Q: What does r²SCAN give for a film of TaB₂ on 4H-SiC(000-1)?
A: The interface energy E_int is 1.39 J/m^2.

Task: estimate the r²SCAN result for La3Pd4Si2 (C2/m).
Answer: dNN(Pd–Si) 2.40 Å and dNN(La–Pd) 3.14 Å

Task: estimate the PET-OMat-S (machine-learned potential) result for Co₂MgSi (Fm-3m).
Answer: bulk modulus 163 GPa

Q: What does r²SCAN give for TiAgAu₄ (Pmmm)?
A: The Ti local moment is 0.72 μB.

Task: estimate the r²SCAN+rVV10 result for Tl₂Cd₃Br₈ (C2/m).
Answer: ΔHf -1.0 eV/atom

Task: estimate the r²SCAN with HSE06 band edges result for crystalline HfZrN2 on amorphous Al2O3 with 7 O/nm² between them (remark: a learned potential made the glass; doubtful).
Answer: p-type barrier height 3.646 eV

Task: estimate the r²SCAN result for CaMnZr₂N₄ (Cmcm).
Answer: mean Bader charge on calcium atoms 1.49 e, mean Bader charge on manganese atoms 1.14 e, mean Bader charge on zirconium atoms 2.26 e and mean Bader charge on nitrogen atoms -1.79 e

Q: What does r²SCAN+rVV10 give for SrInBi (Pnma)?
A: The normalized first moment of the occupied Bi 6p projected density of states about EF is -2.29 eV.

Task: estimate the the Boltzmann equation for a metal (on r²SCAN's electron-phonon coupling, with PBEsol's spin-orbit correction) result for Sc2HfB6 (P6/mmm) (spin-orbit: if heavy).
Answer: phonon-limited electrical resistivity at 300 K (r2SCAN, including any spin-orbit correction) 9.86 μΩ-cm, phonon-limited resistivity along the most conductive direction at 300 K 9.57 μΩ-cm, ρ_max/ρ_min over crystal directions 1.10, r2SCAN electron mean free path at 300 K, including any spin-orbit correction 14.5 nm, Drude relaxation time at 300 K (r2SCAN, with any spin-orbit correction) 19.8 fs and 300 K resistivity of 8-nm-wide square nanowires from r2SCAN, corrected for spin-orbit interaction where applicable 22.7 μΩ-cm

Q: What does r²SCAN give for Cu3In2GaSe6 (C2)?
A: The a-axis hole effective mass is 0.72 mₑ, the hole effective mass along the b axis is 0.78 mₑ and the effective mass of holes along c* is 0.93 mₑ.

Q: What does r²SCAN+U+rVV10 give for C₈H₁₈Cl₃FeN₂O₆ (C2)?
A: The dNN(Fe–Cl) is 2.31 Å.

Q: What does r²SCAN+U shifted to the HSE06 gap give for Sr₂MnF₆ (P4₂/mnm)?
A: The n∞ is 1.43, the ε∞ is 2.05, the optical constant n at 589 nm is 1.44, the optical birefringence (λ → ∞) is 0.022, the double refraction for 589 nm light is 0.023 and the Abbe value is 86.

Task: estimate the r²SCAN result for Ba₂BiCoO₆(101) surface (I4/mmm) (a half-occupied layer of Co termination above O).
Answer: surface energy per unit area 0.9 J/m^2

Q: What does r²SCAN give for Sc₂Ga₄AlInO₁₂ (C2)?
A: The electron effective mass m* is 0.36 mₑ.

Measurements on Hg2SO4 (P2/c) find a volume of 16.61 Å³/atom (diffraction).
Task: estimate the r²SCAN result for Hg₂SO₄ (P2/c).
Answer: atomic volume 17 Å³ per atom

Q: What does r²SCAN+rVV10 give for NbS3-I (P-1) (at 600 K)?
A: The median mean free path of heat-carrying phonons is 26 nm, the median vg (heat carriers) is 2.9 km/s and the thermal-conductivity-weighted median phonon lifetime is 8.1 ps.